Calculated properties

## Ca2IrO5 (Pnma)
r²SCAN+rVV10 results
net magnetic moment μ: 0.0 μB per atom

## L12 Pt3Co
MN15-L results
net magnetic moment μ: 0.9 μB per atom
measured: saturation moment per atom 0.61 μB